Simulation summary

1. Cs$_{2}$BaTiS$_{5}$ in P2$_{1}$: rev-vdW-DF2 atomic volume 28.4 A^3/atom
2. Cu5FeAlRh5O13 in P3m1: r2SCAN+U atomic volume 11.4 A^3/atom
3. HfSnPt2Se8 in P2/m, -1.2% uniaxial strain along [100]: LDA atomic volume 21.9 A^3/atom
4. K4TcO5 in I4: r2SCAN atomic volume 17.5 A^3/atom
5. La8NiAu2 in C2/m: r2SCAN atomic volume 30.0 A^3/atom
6. SrAg2SeTe in P3m1, -1.5% biaxial strain in the (10-10) plane: rev-vdW-DF2 atomic volume 27.0 A^3/atom
7. α-FeP$_{4}$ in P2$_{1}$/c: r2SCAN atomic volume 14.4 A^3/atom; vs measured: FeP4 (C2221): volume = 14.13 Å³/atom (diffraction)
8. Ti$_{4}$CuAgAl$_{6}$ in C2/m: PBEsol atomic volume 15.3 A^3/atom